| formula | space group | system | method | remark | top optical phonon [cm⁻¹] | measured |
|---|---|---|---|---|---|---|
| beta-Zn$_2$(SeO$_3$)Cl$_2$ | - | - | r2SCAN+D4 | without LO-TO splitting | 831 | - |
| YPt2Sn | Fm-3m | - | LAK | without LO-TO splitting | 169 | - |
| HfTiCN | P4/mmm, no. 123 | - | PBE | without LO-TO splitting | 616 | - |
| wurtzite CdTe | P6$_3$mc, no. 186 | at 1.5 GPa | PBEsol | without LO-TO splitting | 154 | CdTe (F-43m) at ambient pressure: highest zone-centre phonon 141 cm⁻¹ (Raman scattering) |
| BeP$_2$O$_6$ | C2/m, no. 12 | - | r2SCAN+rVV10 | without LO-TO splitting | 1356 | - |
| Si | - | - | PBE | without LO-TO splitting | 503 | highest zone-centre phonon 520.2 cm⁻¹ (diamond, single crystal, 298 K, Raman scattering) |
| HgBr | I4/mmm, no. 139 | - | r2SCAN+rVV10 | without LO-TO splitting | 209 | highest zone-centre phonon 220 cm⁻¹ (Raman and infrared spectroscopy) |
| c-BN | - | +3% biaxial strain in the (001) plane | PBEsol | without LO-TO splitting | 1007 | unstrained BN (zinc blende (cubic), F-43m): highest zone-centre phonon 1056 cm⁻¹ (Raman scattering) |
| rock-salt NbC | Fm-3m, no. 225 | at 7.5 GPa | PET-OMAD-S (machine-learned potential) | without LO-TO splitting | 552 | NbC (Fm-3m) at ambient pressure: zone-centre TO phonon 17 THz (zone-centre optical mode, TO and LO not distinguished) |
| cassiterite (SnO$_2$) | - | +0.5% uniaxial strain along [001] | rigid-ion Morse (force field) | without LO-TO splitting | 856 | unstrained SnO2 (rutile, P42/mnm): highest zone-centre phonon 777 cm⁻¹ (single crystal, B2g mode) |
| BeMgZnTe$_3$ | P3m1, no. 156 | - | PBE | without LO-TO splitting | 458 | - |
| HfOS | P213 | - | PET-OMAD-S (machine-learned potential) | without LO-TO splitting | 595 | - |
| ordered Hf$_{0.5}$Zr$_{1.5}$AlC | P3m1, no. 156 | - | PET-OMat-S (machine-learned potential) | without LO-TO splitting | 577 | - |
| PbHgO$_2$ | R-3m, no. 166 | on the lattice of BaHgO2 | PBE | without LO-TO splitting | 539 | - |
| VSi$_2$ | I4/mmm, no. 139 | - | PET-MAD-S 1.6 (machine-learned potential) | without LO-TO splitting | 423 | - |
| HfPtSi | F-43m | - | PET-OMAD-S (machine-learned potential) | without LO-TO splitting | 266 | - |
| Be$_5$Pd | F-43m, no. 216 | - | LDA | without LO-TO splitting | 879 | - |
| LuGaF$_6$ | R-3, no. 148 | - | r²SCAN | without LO-TO splitting | 636 | - |
| CsBiTi$_2$O$_6$ | P4/mmm, no. 123 | - | r2SCAN+rVV10 | without LO-TO splitting | 1009 | - |
| cubic ReO3 | Pm-3m | - | PBEsol | without LO-TO splitting | 699 | - |
| LiUO$_2$(BO$_3$) | P-1, no. 2 | - | r2SCAN+rVV10 | without LO-TO splitting | 1344 | - |
| TaO$_2$(ClO$_2$) | P2$_1$, no. 4 | - | PBEsol | without LO-TO splitting | 931 | - |
| hexagonal close-packed Re | - | -2.4% biaxial strain in the (0001) plane | PBE | without LO-TO splitting | 125 | - |
| TlBiS$_2$ | R-3m, no. 166 | at 2 GPa | PET-OMAD-S (machine-learned potential) | without LO-TO splitting | 243 | - |